DFT results

Formula	Symmetry	System	expt.	Theory	Remark	Result
tetrataenite (FeNi)	-	at a temperature of 300 K	-	r2SCAN	metallic, and in good metals electrons carry most of the heat; the lattice part leaves out scattering by electrons, so may be too high	PBEsol Wiedemann-Franz electronic thermal conductivity κel at 300 K 270 W/mK; lattice thermal conductivity (kL) 39 W/mK; κL (isotopically pure) 44 W/mK; lattice thermal conductivity at a grain size of 100 nm 30 W/mK; lattice thermal diffusivity αL 11 mm²/s; heat capacity at constant volume (Cv) 3.40 MJ/(m³ K); heat-capacity-weighted phonon–phonon linewidth in per cent of frequency 0.58
ordered Sn0.25Si0.375Ge0.375	Pm, monoclinic	+2% strain applied along the [001] axis	-	SevenNet-0 (machine-learned potential)	-	softest optical mode frequency at q = 0 (negative if unstable) 51.49 cm⁻¹
gallium(II) telluride	R-3m, rhombohedral	+1.5% strain applied along the [11-20] axis	unstrained GaTe (C2/m): volume = 29.94 Å³/atom (diffraction)	r2SCAN+D3(BJ)	-	cell volume per atom 30.7 Å³/atom
TaMo	P2_1/m, monoclinic	-	-	r2SCAN	-	average QTAIM atomic volume of Ta 15.9 Å3; average QTAIM atomic volume of Mo 17.4 Å3